{"formula": "CdThTeO6", "sg": "P312", "xc": "r2SCAN+rVV10", "electron effective mass [m_e]": 0.62}
{"formula": "NaCrO2", "sg": "C2/m", "xc": "DFT-PBEsol", "electron effective mass [m_e]": 1.62}
{"formula": "rock salt IRb", "sg": "Fm-3m, cubic", "xc": "rev-vdW-DF2", "electron effective mass [m_e]": 0.31, "experiment": "electron mass = 0.72 m_e (polaron mass, cyclotron resonance)"}
{"formula": "As3La3SSr", "sg": "P-6m2, hexagonal", "xc": "RPBE", "electron effective mass [m_e]": 0.88}
{"formula": "ordered Mg0.5Zn0.5O", "sg": "P4/mmm, tetragonal", "case": "under biaxial strain of +1.2% in the (001) plane", "xc": "DFT-PBEsol", "electron effective mass [m_e]": 0.23}
{"formula": "HfO8Si2Zr", "sg": "I-4m2, tetragonal", "xc": "DFT-PBE", "electron effective mass [m_e]": 2.00}
{"formula": "Al4As3N", "sg": "I-42m, tetragonal", "xc": "DFT-PBEsol", "electron effective mass [m_e]": 0.17}
{"formula": "ordered W0.5Mo0.5Te2", "sg": "P-6m2, hexagonal", "xc": "r2SCAN+rVV10", "electron effective mass [m_e]": 0.48}
{"formula": "wurtzite AlN", "case": "under biaxial strain of +2% in the (0001) plane, other dimensions fixed", "xc": "WC", "electron effective mass [m_e]": 0.28}
{"formula": "SeZn", "sg": "P6_422, hexagonal", "xc": "DFT (LDA)", "electron effective mass [m_e]": 0.07, "experiment": "SeZn (cubic, F-43m): electron mass = 0.16 m_e"}
{"formula": "NaYSe2", "sg": "R-3m", "xc": "DFT-PBEsol", "electron effective mass [m_e]": 0.48}
{"formula": "BeO4W", "sg": "F-43m, cubic", "xc": "DFT (LDA)", "electron effective mass [m_e]": 2.56}
{"formula": "rutile SnO2", "sg": "P42/mnm", "case": "at 8 GPa", "xc": "DFT (LDA)", "electron effective mass [m_e]": 0.20, "experiment": "SnO2 (P42/mnm) at ambient pressure: electron mass = 0.3 m_e (density-of-states)"}
{"formula": "Ga2O3", "sg": "Cmc21", "xc": "GLLB-SC", "electron effective mass [m_e]": 0.39, "experiment": "Ga2O3 (beta, monoclinic, C2/m): electron mass = 0.28 m_e"}
{"formula": "InN2Y", "sg": "R-3m, rhombohedral", "xc": "DFT-PBE", "electron effective mass [m_e]": 0.35}
{"formula": "c-BN", "xc": "DFT (LDA)", "electron effective mass [m_e]": 0.39}